Within r2SCAN+rVV10, C11H20AuClN4O (space group P-1, no. 2) is found to have a ΔHf of -0.17 eV per atom.

AuAgTiMg (space group F-43m, no. 216) was studied in DFT (r2SCAN), where its ΔHf equals -0.28 eV per atom.

Within GAM, Zn2CsI5 (space group C2, no. 5) is found to have a ΔHf of -0.95 eV per atom.

Within DFT (r2SCAN), Zr2CoAl8 (space group P4/mmm) is found to have a ΔHf of -0.50 eV per atom.

Within hybrid DFT (HSE06), ordered Hf0.5Zr0.5O2 (space group P-4m2, no. 115) is found to have a ΔHf of -3.58 eV per atom.

Ga2Be3Nb3 (space group Cmcm, no. 63) was studied in DFT (r2SCAN), where its ΔHf equals -0.36 eV per atom.

Within MS2, Cu7Ag (space group Fm-3m, no. 225) (remark: doubtful: it includes the strain energy of another functional's geometry) is found to have a ΔHf of 0.06 eV per atom.

Within DFT (r2SCAN), NbSnCaN3 (space group Cc, no. 9) is found to have a ΔHf of -0.76 eV per atom.

Ta4BTe8 (space group Pbam, no. 55) was studied in r2SCAN+rVV10, where its ΔHf equals -0.47 eV per atom.

Zn4Pt3PdSr2 (space group P-4m2, no. 115) was studied in DFT (r2SCAN), where its ΔHf equals -0.74 eV per atom.

C17H16N2O (space group P1, no. 1) was studied in r2SCAN+rVV10, where its ΔHf equals -0.05 eV per atom.

Mg2Ca (space group P63/mmc, no. 194) was studied in PET-MAD (a learned potential that was trained on r2SCAN), at its own relaxed structure and not DFT's, where its ΔHf equals -0.14 eV per atom. Experimentally, it has a formation enthalpy of -39.42 kJ/mol (acid solution calorimetry).

Rh4Co4Si (space group I4/mmm, no. 139) was studied in DFT (r2SCAN), where its ΔHf equals -0.18 eV per atom.

Within r2SCAN+rVV10, Rb8O3Br2 (space group P63mc, no. 186) is found to have a ΔHf of -1.31 eV per atom.

Sn2SbSe (space group R-3m, no. 166) was studied in r2SCAN+rVV10, where its ΔHf equals -0.16 eV per atom.

Tl2Se2O7 (space group P1, no. 1) was studied in DFT (r2SCAN), where its ΔHf equals -0.77 eV per atom.

Sc4GeS3 (space group I4/mmm, no. 139) was studied in DFT (r2SCAN), where its ΔHf equals -1.86 eV per atom.

Ga6AgCu6 (space group Immm, no. 71) was studied in DFT (r2SCAN), where its ΔHf equals -0.06 eV per atom.

Within DFT (r2SCAN), Nb2Ba4O9 (space group P321, no. 150) is found to have a ΔHf of -3.18 eV per atom.

Within DFT (PBE), B2 AgMg (space group Pm-3m, no. 221) is found to have a ΔHf of -0.25 eV per atom. Experimentally, it has a formation enthalpy of -37 kJ/mol.

Al6PtLa2Si4 (space group R-3m, no. 166) was studied in DFT (r2SCAN), where its ΔHf equals -0.61 eV per atom.

Sc5Pt2Au3Sn3Sb2 (space group Imm2) was studied in hybrid DFT (HSE06), where its ΔHf equals -1.04 eV per atom.

Within r2SCAN+rVV10, Y5Sb4Se (space group Immm, no. 71) is found to have a ΔHf of -1.55 eV per atom.

Ga2Ru (space group Fddd, no. 70) was studied in DFT (r2SCAN), where its ΔHf equals -0.44 eV per atom. In experiments on it, the formation enthalpy is -123 kJ/mol, or -0.425 eV per atom (by direct synthesis calorimetry).